Within DFT (r2SCAN), a (3 3 1)-oriented surface of titanium ruthenium telluride Ti16Ru15Te (Fm-3m) is found to have a surface energy of 2.46 J/m².

Sc6Pd2In intermetallic (Immm) was studied in DFT (r2SCAN), where its colour CIELAB (L*) equals 78, its colour CIELAB (a*) equals 1, its colour CIELAB (b*) equals 8 and its colour CIELAB (C*) equals 8.

Within DFT (r2SCAN), Ac3Nb2N5S2 (I4/mmm) is found to have an energy above hull of 0.0 meV/atom, a cohesive energy of 6.22 eV/atom, a density of 8.04 g/cm³ and a formation energy with spin-orbit coupling of -1.775 eV/atom.

Within hybrid DFT (HSE06), AgCuI2 (Pmn21) is found to have a calculated band gap of 2.44 eV.

Within DFT (r2SCAN), the niobium ruthenium phosphide NbRu2P12 (C2/c) is found to have an elastic constant (C44) of 97.1 GPa, an elastic constant (C55) of 115 GPa, an elastic constant (C66) of 108 GPa and an elastic constant (C25) of 15.9 GPa.

ZrPdIn intermetallic (P6_3/mmc) was studied in DFT (r2SCAN), where its elastic constant (C11) equals 226 GPa, its elastic constant (C12) equals 105 GPa, its elastic constant (C13) equals 78.9 GPa, its elastic constant (C33) equals 176 GPa and its elastic constant (C44) equals 29.4 GPa.

Within r²SCAN shifted to the HSE06 gap, Fr2NaRhF6 (Fm-3m) is found to have an onset of direct absorption at 10 per μm of 7.31 eV, a direct absorption at 589 nm of 0.00 per μm and an efficiency of an ideal solar cell 0.5 μm thick by direct absorption of 0.0 %.

Rb4PtC2I2 (C2/m) was studied in hybrid DFT (HSE06), where its calculated least direct gap equals 1.76 eV.

Electrons in Ca5MgSe6 (C2/m) was studied in r²SCAN with spin–orbit coupling, where its highest power factor over relaxation time (300 K) equals 11 ×10¹⁰ W/(m K² s), its highest power factor over relaxation time (600 K) equals 29 ×10¹⁰ W/(m K² s) and its highest power factor over relaxation time (900 K) equals 49 ×10¹⁰ W/(m K² s).

Within r²SCAN+rVV10, the strontium palladium telluride SrPdTe (P-6m2) (remark: metallic, and in good metals electrons carry most of the heat) is found to have a bulk over shear modulus of 2.28, a longitudinal sound speed of 3.82 km/s, a transverse sound speed of 2.01 km/s, a mean sound speed of 2.24 km/s, a Debye temperature of 225 K and a minimum lattice thermal conductivity of 0.49 W/(m K).

As3Se2 (R-3m) was studied in r²SCAN+rVV10, where its mean interband ε2 from 800 to 2500 nm equals 11.

the hafnium iron silicide Hf4FeSi (P4/mcc) was studied in r²SCAN with spin–orbit coupling, where its magnetic anisotropy constant equals -5.93 MJ/m³, its magnetic anisotropy energy equals -4.1 meV per magnetic atom and its spin magnetisation equals 0.09 T.

Within hybrid DFT (HSE06), the magnesium zinc fluoride MgZn2F6 (P4_2/mnm) is found to have a calculated band gap of 6.97 eV.

Within DFT (r2SCAN), the hafnium zirconium nitride Hf3ZrN (Pm-3m) is found to have a unscreened plasma energy of free electrons of 4.28 eV, a lowest plasmon of 12.39 eV, a plasmonic quality −ε1/ε2 at 633 nm of 0.08, a sunlight absorbed by an opaque piece of 44 %, a daylight through a 10 nm film of 28 % and a mean interband ε2 from 800 to 2500 nm of 30.

FeCrTeO6 (P4_2nm) was studied in r²SCAN+U, where its formation energy equals -1.71 eV per atom.

Within r²SCAN+rVV10, the lead platinum oxide Pb2Pt3O8 (C2/m) is found to have an electron mass (along b) of 0.85 m_e, an electron mass (at 7° from a) of 1.2 m_e and an electron mass (at 7° from the normal to the ab plane) of 2.1 m_e.

Within MACE-MPA-0 (machine-learned potential), Pd4Cu5 intermetallic (I4/mmm) (remark: without LO-TO splitting) is found to have a highest zone-center phonon of 209 cm⁻¹.

YZr2RhPt2Zn3 (Amm2) was studied in DFT (r2SCAN), where its electrons per atom (filled shells, Pt 5d) equals 9.0, its band centre from the Fermi level (filled shells, Pt 5d) equals -3.96 eV, its electrons per atom (filled shells, Zn 3d) equals 9.9 and its band centre from the Fermi level (filled shells, Zn 3d) equals -7.26 eV.

PdSn intermetallic (P6_3/mmc) was studied in DFT (r2SCAN), where its volume equals 20.1 Å³ per atom. Measurements on PdSn (Pnma) find a volume of 18.74 Å³/atom (diffraction).

amorphous As-S-Ge (35 at.% S and 26 at.% Ge, balance As) was studied in r²SCAN with HSE06's shift (remark: a learned potential made the glass; this method failed a lab check: Tauc gap, between like materials), where its calculated Tauc gap equals 1.294 eV.

Within r²SCAN+rVV10, the silver manganese telluride AgMnTe4 (C2/m) is found to have a sizes of spin moments (with spin-orbit coupling, Mn) of 3.91 μB and a net spin moment (with spin-orbit coupling) of 3.73 μB per formula unit.

Within DFT (r2SCAN), ScGeTe(0 0 1) surface (P4/nmm) is found to have a surface energy of 0.23 J/m².

SeIBr (Pna21) was studied in r²SCAN+D4, where its formation energy equals -0.01 eV per atom.

the lead tantalum oxide Pb2Ta2O7 (Cmc2_1) was studied in r²SCAN+rVV10, where its magnetic moment equals 0.00 μB per atom.